BaCu2O2 (I4_1/amd), F incorporated on the O sublattice (FO), in the growth that favours it most / r2SCAN with HSE06 band edges / formation energy (charge +1, Fermi level at VBM) 1.20 eV / formation energy (charge 0, Fermi level at VBM) 2.91 eV / formation energy (charge -1, Fermi level at VBM) 4.84 eV
BaPdAs2 (Cmcm), n-type conduction / r2SCAN+SOC (remark: The undoped crystal's own electrons and holes change the coefficient by 10 μV/K or more up to 10²¹ per cm³ at 300 K, up to 10²¹ at 600 K and up to 10²¹ at 900 K, and the second set's often at heavier doping and lower temperature too. Those values, of which some even have their sign reversed, hang on the overlap, and on giving electrons and holes the same relaxation time. r2SCAN can close a real gap) / maximum PF/τ at 900 K 2.6 ×10¹⁰ W/(m K² s)
Tl2SnCl2F2 (I4/mmm) / r2SCAN+rVV10 / principal EFG component Vzz at the Tl site -5.46 ×10²¹ V/m² / asymmetry parameter of the electric field gradient at Tl 0.00 / principal EFG component Vzz at the Sn site 3.66 ×10²¹ V/m² / asymmetry parameter of the electric field gradient at Sn 0.00 / principal EFG component Vzz at the Cl site 3.73 ×10²¹ V/m² / asymmetry parameter of the electric field gradient at Cl 0.00
BiMg3O5 (Pnnm) / r2SCAN+rVV10 / volume per atom 12 Å³ per atom
Tm3Mn3Ga2Si (P-62m) / r2SCAN / shear modulus 59.6 GPa / Young's modulus E 143 GPa / Poisson's ratio (μ) 0.20 / theoretical density 8.08 g cm⁻³ / B 80.4 GPa / universal elastic anisotropy index 0.49
Ag2Sc4BiAsSe4 (C222) / PBEsol / E_form -0.8 eV/atom
In4AlN3P2 (Cm) / HSE06 / volume per atom 18 Å³ per atom
Sr2Pt2Ge(0 1 0) surface (Fdd2), terminated by Ge over Sr / r2SCAN / workfunction 3.0 eV
copper thiophosphate (P-43m) / r2SCAN / volume per atom 17 Å³ per atom; vs experiment: Cu3PS4 (Pmn21): volume = 17.52 Å³/atom (diffraction)
La2Pt3Zn3 (Amm2) / optB88-vdW / near-Fermi-level density of states (DOS, window half-width ≈ 0.2 eV) 0.508 states/eV per atom
VRhPt4 (Cmc21) / r2SCAN / magnitude of the V spin magnetic moment with spin-orbit coupling 0.41 μB / magnitude of the Rh spin magnetic moment with spin-orbit coupling 0.19 μB / spin contribution to the total magnetic moment with SOC 0.06 μB per formula unit
BaMgIn2Ga2 (P-3m1) / r2SCAN / resistivity × MFP, worst axis 27.1 ×10⁻¹⁶ Ω m²
NiSnAs (Pmn2_1) / r2SCAN / R(450 nm) 59 % / R(550 nm) 60 % / R(633 nm) 61 % / R(650 nm) 60 %
Ba3(BO3)As (P6_3/mmc), interstitial H (H_i), in the growth that favours it most / r2SCAN with HSE06 band edges / formation energy (charge -1, Fermi level at VBM) 2.27 eV
Y8Ge5Sn (I-4), As substituting for Ge (site 1 of 2), 1 in 10 / r2SCAN+SOC / substitutional energy -1.0 eV
Pd3V2S8 (P-3m1) / r2SCAN+rVV10 shifted to the HSE06 gap / calculated absorption onset relative to the band gap 0.53 eV / energy at which direct absorption first reaches 10 per micrometre 2.33 eV / α_direct at λ = 589 nm 0.00 per μm / ideal solar conversion efficiency of a 0.5 micron thick PV cell without phonon-assisted absorption 12.5 %
Ga7NSb6 (I-4m2) / r2SCAN / near-Fermi-level density of states (DOS, window half-width ≈ 0.4 eV) 0.101 states/eV per atom
NbMoCN (P-3m1), 2 + 2 superlattice / PBEsol+DMFT / calculated VBM–CBM gap 0.0 eV
Ti2WIn (P4/mmm) / r2SCAN / bare Drude plasma energy 3.75 eV / minimum unscreened ħω_p over polarizations 3.46 eV / lowest plasmon energy 15.28 eV / solar absorptivity of the opaque material 47 % / light transmittance τv of a 10 nm layer 17 % / width of the hyperbolic region 0.00 eV
wurtzite GaN (P63mc), Al on Ga's site next to O on N's site / r2SCAN / binding energy Eb (positive if bound) for Al_Ga^{×} + O_N^{•} ⇌ (Al_Ga-O_N)^{•} 0.07 eV
Na4Fe2(PO4)3 (R-3c) / r2SCAN+SOC / Fe orbital magnetic moment (spin quantization axis along c) 0.006 μB / μ_orb of Fe (spins ∥ a) 0.044 μB
Sr2LaAl9 (R-3m) / r2SCAN / interband imaginary permittivity ε″ at 3 eV 17 / interband imaginary permittivity ε″ at 5 eV 4.6
La2PdPtAl2 (Pmc2_1) / r2SCAN / interband imaginary permittivity ε″ at 3 eV 12 / interband imaginary permittivity ε″ at 5 eV 7.8
SrEuTl2 (P4/mmm) / r2SCAN / dip position in the reflection spectrum 580 nm / R_min at the reflectivity dip 60 %
Bi2CoMnO6 (C2/c), at 300 K / r2SCAN+U / wavenumber below which modes carry 50% of the heat in a polycrystal with 100 nm grains 56 cm^-1 / wavenumber below which modes carry 90% of the heat in a polycrystal with 100 nm grains 242 cm^-1
aluminum arsenide–InGaAs (18.75% In) heterointerface, pseudomorphic on In0.1875Ga0.8125As(001) / HSE06+SOC / CBO (In0.1875Ga0.8125As relative to AlAs) -0.362 eV / VBO (AlAs relative to In0.1875Ga0.8125As) -0.548 eV / calculated bandgap of AlAs 1.89 eV / calculated bandgap of In0.1875Ga0.8125As 0.981 eV
C13H18O3 (P21) / r2SCAN+rVV10 / E_hull 161 meV atom⁻¹ / E_coh 4.67 eV/atom / theoretical density 1.34 g cm⁻³
YbAg2Si2 (I4/mmm) / r2SCAN / volume per atom 19 Å³ per atom
RhPt3B2 (C2/m) / r2SCAN / perceptual lightness L* 75 / CIELAB a* 1 / b* coordinate in CIELAB colour space 3 / C* (CIELAB color) 4
MgRu2O6 (P321) / r2SCAN / density of states at the Fermi level 0.075 per eV per atom
Ag2GeSiTe4 (Fmm2) / HSE06+SOC / Seebeck coefficient at zero doping and T = 300 K -147 μV K⁻¹ / Seebeck coefficient at zero doping and T = 600 K -81 μV K⁻¹ / Seebeck coefficient at zero doping and T = 900 K -66 μV K⁻¹
amorphous Hf12Ir12Mo21Zr55 / r2SCAN (remark: a learned potential made the glass) / density (d) 9.353 g cm⁻³ / CN_avg 12.5 / bond length (mean) 3.083 Å / formation energy E_f -0.133 eV/atom